crystal, symmetry, theory, mean atomic volume [Å3/atom], measured
hexagonal Al2O3, "P6_3/mmc, No. 194", MACE-MPA-0+D3(BJ) (machine-learned potential), 9.1, Al2O3 (R-3c): volume 8.47 Å³/atom (diffraction)